{"formula": "ScZr₂Ga", "sg": "P4/mmm", "xc": "PET-OMAD, quasi-harmonic to first order, at constant pressure (on a structure that the potential relaxed and DFT didn't)", "MLIP-predicted specific heat at constant pressure at room temperature [J/(mol K)]": 99.2}
{"formula": "LiCa₃SbO₆", "sg": "R3̄c", "case": "element: Sb", "xc": "a learned potential, harmonic, on a structure that the potential relaxed and DFT didn't", "upper-to-lower edge frequency ratio of the lowest phonon band gap (machine-learning potential, 1 if no gap)": 1.12, "E_ZP (ML potential) [meV/atom]": 62.3, "vibrational entropy at 298 K from a machine-learning potential [J/(mol K)]": 222, "MLIP-predicted mean antimony phonon frequency [1/cm]": 258, "√⟨u²⟩ per Cartesian direction for Sb at T = 298 K (machine-learned force field) [Å]": 0.056}
{"formula": "BaPd₄Sb₁₂", "sg": "Im3̄", "xc": "a learned potential, quasi-harmonic to first order, at constant pressure, on a structure that the potential relaxed and DFT didn't", "MLIP-predicted specific heat at constant pressure at room temperature [J/(mol K)]": 418}
{"formula": "ferroelectric LiTaO3", "sg": "R3c", "xc": "PET-OMAD-S (machine-learned potential)", "isotropically averaged linear thermal expansion coefficient (TEC) at room temperature [×10⁻⁶ K⁻¹]": 11.15, "CTE perpendicular to c at room temperature [×10⁻⁶ K⁻¹]": 19.74, "c-axis coefficient of thermal expansion (CTE) at room temperature [×10⁻⁶ K⁻¹]": -6.046, "heat-capacity-weighted average of the mode Grüneisen parameters at room temperature": 1.370, "isobaric heat capacity C_p at room temperature [J/(mol K)]": 96.70, "entropy at 298.15 K [J/(mol K)]": 92.25, "experimental value": "linear thermal expansion coefficient 16.2 10⁻⁶/K (along a, 298 K, linear term of fit about 25 C, sample with Curie temperature 601 C), linear thermal expansion coefficient 15.4 10⁻⁶/K (single crystal, in the basal plane, 298 K, Y axis, linear term of polynomial fit, 25 C reference, X-ray diffraction), linear thermal expansion coefficient 4.1 10⁻⁶/K (single crystal, along c), heat capacity 100 J/(mol K) (298 K, light-pulse heating), standard entropy 90 J/(mol K) (hexagonal, 298 K)"}
{"formula": "matlockite-type BaFCl", "xc": "PET-OMAD-S (machine-learned potential)", "entropy at 298.15 K [J/(mol K)]": 108.99}
{"formula": "rutile germanium oxide (GeO2)", "xc": "PBEsol, harmonic", "upper bound over lower bound of the lowest phononic bandgap from DFT-PBEsol (taken as 1 without a gap)": 1.1, "phonon zero-point energy (ZPE) with the PBEsol functional [meV/atom]": 80.8, "S_vib (298 K, PBEsol) [J/(mol K)]": 42.9, "harmonic C_v(298 K) from PBEsol [J/(mol K)]": 51.9, "experimental value": "standard entropy 39.71 J/(mol K) (tetragonal, 298 K), heat capacity 50.166 J/(mol K) (tetragonal, 298 K)"}
{"formula": "Co₃Ni₂Zn", "sg": "P4/mmm", "xc": "PET-OMat, harmonic, on a structure that the potential relaxed and DFT didn't", "upper-to-lower edge frequency ratio of the lowest phonon band gap (machine-learning potential, 1 if no gap)": 1, "E_ZP (ML potential) [meV/atom]": 34.5, "vibrational entropy at 298 K from a machine-learning potential [J/(mol K)]": 177.6}
{"formula": "4H-germanium (Ge)", "sg": "P6₃/mmc", "case": "started as P63/mmc", "xc": "GGA-PBEsol", "entropy at 298.15 K [J/(mol K)]": 32.44, "experimental value": "Ge (diamond cubic, Fd-3m): standard entropy 7.432 cal/(mol K) (298.15 K)"}
{"formula": "LuTiRu₂", "sg": "Fm3̄m", "xc": "PET-OMAD-S (machine-learned potential)", "isotropically averaged linear thermal expansion coefficient (TEC) at room temperature [×10⁻⁶ K⁻¹]": 9.230, "heat-capacity-weighted average of the mode Grüneisen parameters at room temperature": 1.866, "isobaric heat capacity C_p at room temperature [J/(mol K)]": 96.28, "entropy at 298.15 K [J/(mol K)]": 135.76}
{"formula": "bcc barium metal (Ba)", "xc": "GGA-PBEsol", "isotropically averaged linear thermal expansion coefficient (TEC) at room temperature [×10⁻⁶ K⁻¹]": 17.62, "heat-capacity-weighted average of the mode Grüneisen parameters at room temperature": 0.665, "isobaric heat capacity C_p at room temperature [J/(mol K)]": 25.99, "entropy at 298.15 K [J/(mol K)]": 62.60, "experimental value": "linear thermal expansion coefficient 18 10⁻⁶/K (350 K), Grüneisen parameter 0.86 (bcc), heat capacity 28.07 J/(mol K) (bcc, 298 K), standard entropy 62.8 J/(mol K) (bcc, 298 K)"}
{"formula": "AlB2-type ZrB2", "sg": "P6/mmm", "xc": "PET-OMAD-S (machine-learned potential)", "isotropically averaged linear thermal expansion coefficient (TEC) at room temperature [×10⁻⁶ K⁻¹]": 6.003, "heat-capacity-weighted average of the mode Grüneisen parameters at room temperature": 1.447, "isobaric heat capacity C_p at room temperature [J/(mol K)]": 50.28, "entropy at 298.15 K [J/(mol K)]": 38.43, "experimental value": "linear thermal expansion coefficient 5.9 10⁻⁶/K (300 to 1300 K), heat capacity 11.53 cal/(mol K) (single crystal, 298.15 K), standard entropy 35.9 J/(mol K) (298 K)"}
{"formula": "YPt₂Al", "sg": "P6₃/mmc", "case": "temperature: 300", "xc": "PET-MAD, anharmonic (SCPH), at 300 K, on a structure that the potential relaxed and DFT didn't", "MLIP-based SCPH volume V at room temperature [Å3/atom]": 18.96, "SCPH vibrational entropy S_vib at room temperature (MLIP) [J/(mol K)]": 147.6}
{"formula": "YFeBr", "sg": "P-3m1", "case": "double counting: following, kelvin: 600", "xc": "PBEsol+DMFT at 600 K", "magnetic-ion share of the DMFT DOS at the gap edge where that share is smaller (0 if gapless or if a wide band sets the gap) [%]": 0.0, "electronic heat capacity coefficient by DMFT [mJ/(mol K²)]": 13.2}
{"formula": "Na4MgZn3As4", "sg": "I-42m", "xc": "PET-OMAD-S (machine-learned potential)", "isotropically averaged linear thermal expansion coefficient (TEC) at room temperature [×10⁻⁶ K⁻¹]": 26.75, "heat-capacity-weighted average of the mode Grüneisen parameters at room temperature": 1.549, "isobaric heat capacity C_p at room temperature [J/(mol K)]": 296.6, "entropy at 298.15 K [J/(mol K)]": 439.6}
{"formula": "Na₂Mo₃As₃", "sg": "P6̄m2", "xc": "a learned potential, quasi-harmonic to first order, at constant pressure, on a structure that the potential relaxed and DFT didn't", "MLIP-predicted specific heat at constant pressure at room temperature [J/(mol K)]": 192.8}
{"formula": "hexagonal zinc metatitanate (ZnTiO3)", "xc": "PET-OMAD-S (machine-learned potential)", "lowest zone-centre optic mode frequency (negative when imaginary) [1/cm]": 131.8, "isotropically averaged linear thermal expansion coefficient (TEC) at room temperature [×10⁻⁶ K⁻¹]": 9.912, "heat-capacity-weighted average of the mode Grüneisen parameters at room temperature": 1.690, "isobaric heat capacity C_p at room temperature [J/(mol K)]": 98.75, "entropy at 298.15 K [J/(mol K)]": 95.40, "experimental value": "standard entropy 95 J/(mol K) (298 K)"}